Calculated properties

Calculations on MgBeC (P6_3/mmc) with r²SCAN yield a volume per atom of 9.5 Å³ per atom.
Calculations on RbNaHgF6 (P312) with PET-MAD-S 1.6 (machine-learned potential) yield a volume per atom of 19.5 Å³ per atom.
Calculations on Cr2W5 (C2/m) (+2.4% biaxial strain in the (010) plane) with r²SCAN yield a volume per atom of 15.2 Å³ per atom.
Calculations on rock-salt TiC (Fm-3m) with revTPSS yield a volume per atom of 10.1 Å³ per atom. In experiments on it, the volume is 10.13 Å³/atom (diffraction).
Calculations on Ag2SnCl6 (R-3) with r2SCAN+rVV10 yield a volume per atom of 23.9 Å³ per atom.
With MACE-MPA-0 (machine-learned potential), we obtain for ordered Rb0.75K0.25I (Cmmm) a volume per atom of 50.3 Å³ per atom.
Calculations on ScNiIrGa (I-4m2) with r²SCAN yield a volume per atom of 14.4 Å³ per atom.
With r2SCAN+rVV10, we obtain for Ca2H3I (P-3m1) a volume per atom of 16.4 Å³ per atom.
With PET-OMat-S+D3(BJ) (machine-learned potential), we obtain for LiTiRuBi (F-43m) a volume per atom of 15.7 Å³ per atom.
Calculations on InCu2Sn4 (R-3m) with SevenNet-0 (machine-learned potential) yield a volume per atom of 23.8 Å³ per atom.
Calculations on L10 NbIr ((110) plane strained biaxially by -1.6%) with vdW-DF-cx yield a volume per atom of 15.6 Å³ per atom. In the lab, unstrained NbIr (P4/mmm) shows a volume of 15.68 Å³/atom (diffraction).
With r²SCAN, we obtain for Na2Nb4O11 (Cc) a volume per atom of 12.2 Å³ per atom. Experiment gives Na2Nb4O11 (Cc) a volume of 12.04 Å³/atom (300 K, diffraction).
Calculations on BaNi(PO4)2 (P-3) with r2SCAN+U yield a volume per atom of 12.3 Å³ per atom.
With r²SCAN, we obtain for W2ZnO4 (Fd-3m) ((111) plane strained biaxially by -2.25%) a volume per atom of 11.0 Å³ per atom.
Calculations on zinc metagermanate (R-3) with rigid-ion Morse (force field) yield a volume per atom of 9.8 Å³ per atom.
Calculations on PdTeSe (P2_1/c) with rVV10 yield a volume per atom of 23.9 Å³ per atom.